Calculated properties

Cu2HfMg [P4/mmm] by DFT-r2SCAN => (ρλ)_max (worst transport axis) 11.6 ×10⁻¹⁶ Ω m², spin polarization P of the electric current -7 %
CsYCdSe3 [Cmcm] by vdW-DF2 => lattice constant a 4.405 angstrom, unit cell dimension b 16.354 angstrom, lattice parameter c 11.489 angstrom [expt.: a = 4.239, b = 15.819, c = 11.064 Å (153 K, diffraction, on the paper's own axes)]